Computed values

PBEsol predicts that Sn₄Se₅S₃ [Cm] (remark: doubtful: the gap is so narrow that the bands may be inverted) has a conduction-band effective mass of 0.32 m₀.

HSE06 predicts that MnSO₄ [F-43m] has a maximum absolute local magnetic moment on Mn (atomic-sphere integration) of 4.11 μB. Experiment gives MnSO4 (Cmcm) an ordered moment of 4.8 μB (for Mn, 4.2 K, neutron powder diffraction).

r2SCAN predicts that Zn₃MgSeTe₂S [Pm] has a conduction-band effective mass of 0.15 m₀.

r2SCAN+rVV10 predicts that BiSc₆Sb₂Te₃ [C2/m] has a partial DOS of Sc 3d states at EF per eV and Sc atom of 0.90, a partial DOS of Bi 6s states at EF per eV and Bi atom of 0.005, a partial DOS of Bi 6p states at EF per eV and Bi atom of 0.086, a partial DOS of Sb 5s states at EF per eV and Sb atom of 0.004, a partial DOS of Sb 5p states at EF per eV and Sb atom of 0.056 and a partial DOS of Te 5s states at EF per eV and Te atom of 0.004.

HSE06 gives Al3P2Sb [Cm] a calculated minimum direct band gap of 1.489 eV.

r2SCAN+rVV10 with HSE06 band edges predicts that the Se vacancy in GaSe₂ [P1] (1a site at (0.5, 0.89, 0.24)) (remark: From another starting structure this defect rearranged the whole cell, so a lower form exists, its energies are upper limits, and its levels may be wrong) has a FWHM at 300 K of the luminescence from hole capture by a centre of charge -1 of 0.39 eV.

r2SCAN gives the (010) orthorhombic-I ZrO₂ surface (terminated by O over Zr, O and O, from the bulk band edges) a conduction band minimum below the vacuum level of 3.42 eV. Measurements on ZrO2 (phase not stated) find a surface electron affinity of 2.4 eV.

r2SCAN+rVV10 gives I41/amd YSi2(101) on P-3m1 Li2CeP2(10-11) a shortest interfacial contact distance of 2.26 angstrom and an interface dipole barrier of 0.00 eV.

r2SCAN gives ScAuBa₂O₆ [Fm-3m] (calculated at 600 K) a 100 × F_cubic/F_harmonic at classical thermal displacements of 22, a percentage contribution of four-phonon processes to the scattering of heat-carrying phonons of 12 and a percentage contribution of tunneling to thermal conductivity of 10.

r2SCAN gives Ru₃Ta₂Zr [P4/mmm] an elastic constant C11 of 391 GPa, an elastic constant C12 of 138 GPa, an elastic constant C13 of 148 GPa, an elastic constant C33 of 276 GPa, an elastic constant C44 of 61.9 GPa and an elastic constant C66 of 73.1 GPa.

r2SCAN+rVV10 gives CaBaSb [P4/nmm] a magnetization M of 0.33 μB/atom.

r2SCAN with HSE06's shift gives non-crystalline SrO-doped SiO₂ (21 mol% SrO) (remark: a learned potential made the glass) a calculated Tauc gap of 6.562 eV and a RI at 633 nm of 1.526.